compound; symmetry; case; theory; atomic volume [Å3/atom]; experimental value
Cs2NaCmAt6; Fm-3m; -; r2SCAN+rVV10; 49.1; -
Cs2Li4O6U; P-3m1; -; HSE; 14.7; -
O9Si4Sn; C2; -; vdW-DF3-opt2; 11.2; -
ClN3; Cmc2_1; at 4 GPa; HSE06+D3; 14.4; -
Pt2S4SeTaTe; Cm; -; r2SCAN+D3(BJ); 20.9; -
C6H14N4O6; P2_1/c; -; r2SCAN+rVV10; 8.3; volume = 9.14 Å³/atom (300 K, diffraction)
Cs2Te; Fm-3m; -; r2SCAN+rVV10; 58.0; -
Au2GaZn3; Pmc2_1; -; r²SCAN; 16.4; -